Computed values

At the PBEsol level, SnAuPd4 in C2/m, monoclinic shows a V/N of 15.7 Å³/atom.
At the r²SCAN level, Al5Ga2Sc4 in P2/m, monoclinic shows a V/N of 18.6 Å³/atom.
According to r²SCAN, CrNi2Rh3 in Cmmm has a V/N of 12.7 Å³/atom.
At the r2SCAN+rVV10 level, Sc2CuAsS2 in R3m, rhombohedral shows a V/N of 18.8 Å³/atom.
According to r2SCANh, Nb2TaN5 in Cmcm, orthorhombic has a V/N of 12.7 Å³/atom.
At the r2SCAN+rVV10 level, MgHgBr2 in R-3m shows a V/N of 31.9 Å³/atom.
According to r²SCAN, NiMn2Ge2 in Pmc21, orthorhombic has a V/N of 14.3 Å³/atom.
According to r²SCAN, TcMo7 in Im-3m, cubic has a V/N of 15.5 Å³/atom.
According to r2SCAN+rVV10, C11H19N3O6 in P-1 has a V/N of 8.2 Å³/atom.
According to r²SCAN, CuNi6Mo in P4/mmm, tetragonal has a V/N of 11.1 Å³/atom.
According to HSE12s, Ga2Ag2Sr in I4/mmm, tetragonal has a V/N of 22.5 Å³/atom.
According to r²SCAN, a random solid solution of InxAl1−xN (x = 0.5) in P63mc, hexagonal has a V/N of 12.8 Å³/atom.
According to r2SCAN+rVV10, Fr2LiAlBi2 in Ibam has a V/N of 37.2 Å³/atom.
At the HSE06 level, Mg2SnO4 in Cmc21 shows a V/N of 10.7 Å³/atom.
At the r2SCAN+rVV10 level, PaAgO3 in R-3c, rhombohedral shows a V/N of 14.7 Å³/atom.
According to r2SCAN+rVV10, Bi2Sn2KRb in P3m1, trigonal has a V/N of 38.9 Å³/atom.
According to r²SCAN, MgSr4Si2N6 in Fddd, orthorhombic has a V/N of 15.4 Å³/atom.
At the r2SCAN+rVV10 level, AlTe in P63/mmc, hexagonal shows a V/N of 31.3 Å³/atom.
According to r2SCAN+D3(BJ)-ATM, In3Zr in I4/mmm, tetragonal (+1.2% biaxial strain in the (001) plane) has a V/N of 22.5 Å³/atom.
According to r²SCAN, ordered AlAs0.75Sb0.25 in Pmm2, orthorhombic (at 1.5 GPa) has a V/N of 23.9 Å³/atom.
Experimentally, KTaO3 (Pm-3m) has a volume of 12.69 Å³/atom (298 K, diffraction). According to PBEsol, KTaO3 in Cmmm has a V/N of 13.3 Å³/atom.
According to r²SCAN, LaPtAuAl2 in P4/nmm has a V/N of 20.2 Å³/atom.
According to r²SCAN, HgSi18C18 in P-3m1, trigonal has a V/N of 10.7 Å³/atom.
According to r2SCAN+rVV10, ZnLiI3 in P-1, triclinic has a V/N of 35.6 Å³/atom.